- cubic boron nitride [No. 216], -1% biaxial strain in the (001) plane: non-SCC DFTB (tight binding) harmonic mean of the directional hole effective masses 0.631 m0, strain energy per atom 2.837 meV/atom, mean biaxial stress (tension positive) -7.320 GPa
- t-zirconium dioxide(100) surface, 7.1 Å film: HSE06@PBE calculated minimum direct energy gap 5.344 eV [experiment: ZrO2 (tetragonal, P42/nmc): smallest direct gap = 5.87 eV (film, nanostructure, 5 nm layers in Al2O3 nanolaminate, Al2O3 absorption subtracted, optical transmission and reflection)]
- Cs2Pd3S4 [Fmmm]: r²SCAN high-frequency dielectric constant 6.04
- K2S [Fm-3m]: PBEsol bulk modulus B 20 GPa
- zinc-blende ZnS [F-43m], -1% biaxial strain in the (001) plane: GLLB-SC calculated minimum direct energy gap 3.772 eV [experiment: unstrained ZnS (cubic, F-43m): band gap = 3.8 eV (single crystal)]
- monoclinic magnesium pyrosulfate [No. 4]: a fit to the RPA's screening (on r2SCAN's bands) inverse range of the dielectric screening 1.39 Å⁻¹
- rhombohedral Cs2KAu3Bi2 [No. 166]: r2SCAN+rVV10 magnetic moment per atom 0.0 μB per atom
- orthorhombic Ba3Ti2O7 [No. 42]: HSE06 calculated smallest direct gap 4.04 eV
- tetragonal tantalum nitride [No. 109]: PBEsol harmonic mean of the directional hole effective masses 0.172 m0, Voigt–Reuss–Hill shear modulus 270.0 GPa, Young's modulus E in the Hill approximation 649.1 GPa, c11 777.7 GPa, c12 174.7 GPa [experiment: TaN (hcp): Young's modulus = 575.6 GPa]
- monoclinic vanadium dioxyfluoride [No. 4]: derived from perturbation theory for the dielectric response (r2SCAN) maximum refractive index n over all polarization directions 2.36, maximum principal-axis Born charge Z* for V 7.05 e
- monoclinic Ti3Ni16Ru4P6 [No. 5]: r2SCAN, from the Fermi surface average plasma frequency ω_p 1.09 eV
- tetragonal MgAlCrO4 [No. 115]: r2SCANh magnetic moment per atom 0.0 μB per atom
- tetragonal KNaLa2O4 [No. 119]: r²SCAN density ρ 4.85 g cm⁻³, E_hull (compound itself excluded from the hull) 59 meV/atom, atomisation energy per atom 5.46 eV atom⁻¹
- monoclinic NaNi2AlO6 [No. 10]: r2SCAN+rVV10 magnetic moment per atom 0.0 μB per atom
- KCd2Bi2 [I4/mmm]: r2SCAN+rVV10 magnetic moment per atom 0.0 μB per atom
- gallium-I, at 10 GPa: revPBE average DOS within approximately ±0.2 eV of the Fermi level 0.156 states/eV per atom, mean carrier speed at the Fermi energy 8.843 10⁵ m/s
- hexagonal Pd2Pt3Ga(11-21) surface [No. 193]: r²SCAN surface energy 1.7 J m-2
- hexagonal indium monosulfide [No. 187]: PBE+D3(BJ) V/N 26 Å³/atom [experiment: InS (Pnnm): volume = 23.29 Å³/atom (diffraction)]
- delta-GaSe [P63mc], sheet, 3 layers: PET-OMAD-S+D3(BJ) (machine-learned potential) cleavage energy E_cl 0.5 J m-2
- orthorhombic Li4MgP2 [No. 25]: r²SCAN density ρ 1.76 g cm⁻³, E_hull (compound itself excluded from the hull) 46 meV/atom, atomisation energy per atom 2.91 eV atom⁻¹
- trigonal InGaAlN3 [No. 156]: HSE06@PBE calculated minimum direct energy gap 1.944 eV
- orthorhombic molybdenum(VI) oxide [No. 63]: r²SCAN V/N 13 Å³/atom [experiment: MoO3 (Pnma): volume = 12.68 Å³/atom (293 K, diffraction)]
- Ti2CO2 MXene: r2SCAN+rVV10 density ρ 4.30 g cm⁻³, E_hull (compound itself excluded from the hull) 154 meV/atom, atomisation energy per atom 6.94 eV atom⁻¹
- trigonal Li2Ag3H [No. 164]: PBEsol resistivity ρ at 300 K 4 uOhm cm
- trigonal antimony selenoiodide [No. 156]: HSE06 calculated smallest direct gap 1.67 eV
- rhombohedral ZrSiC2 [No. 160]: PET-OMat-S (machine-learned potential) V/N 14 Å³/atom
- tetragonal CrO(PO4) [No. 85]: r2SCAN+U+rVV10 density ρ 3.55 g cm⁻³, E_hull (compound itself excluded from the hull) 37 meV/atom
- heazlewoodite-type trinickel diselenide: r²SCAN magnetic moment per atom 0.0 μB per atom
- triclinic Pb2VO2F5 [No. 2]: HSE06 calculated band gap 3.9 eV
- ZrTi5N6 [C2/m]: MACE-MPA-0 (machine-learned potential) Voigt–Reuss–Hill shear modulus 143.1 GPa, Young's modulus E in the Hill approximation 360.4 GPa, Poisson's ratio (Voigt–Reuss–Hill average) 0.259, longitudinal sound speed in the polycrystalline material 8.784 km s⁻¹, transverse sound velocity v_t of the polycrystalline aggregate 5.007 km s⁻¹, θ_D from the mean sound velocity 767.7 K
- CuZn2AlSe4 [I-42m]: r²SCAN ε_elec from r2SCAN 6.73
- orthorhombic LiFeF3 [No. 36]: r²SCAN V/N 11 Å³/atom